HISS predicts that AlGa3S5Se in Cm has a calculated band-gap energy of 2.45 eV. HSE06 predicts that KTlS4 in P1 has a calculated band-gap energy of 1.18 eV. r2SCAN predicts that PtSnSe in P213 has a calculated band-gap energy of 0.60 eV. HSE06 predicts that Br6Cl2MgNa6 in Fm-3m has a calculated band-gap energy of 5.78 eV. HSE06 predicts that SrGeP2 in I-42d has a calculated band-gap energy of 1.32 eV. HSE06 gives Br6KSrU in P-31c a calculated band-gap energy of 3.28 eV. r2SCAN gives Zn2NBr in Pna21 a calculated band-gap energy of 2.54 eV. Measurements on it find a band gap of 3.28 eV. HISS predicts that Bi2CaMg2 in P-3m1 (on the r2SCAN+rVV10 structure) has a calculated band-gap energy of 1.41 eV.